Simulation summary

We ran a learned potential, at 300 K with vibrations, on a structure that the potential relaxed and DFT didn't on SrAl₄O₇ [C2/c, #15] and found that its V(300 K) from an ML potential including phonons is 13.07 Å3/atom. In the lab, SrAl4O7 (C2/c) shows a volume of 13.03 Å³/atom (diffraction).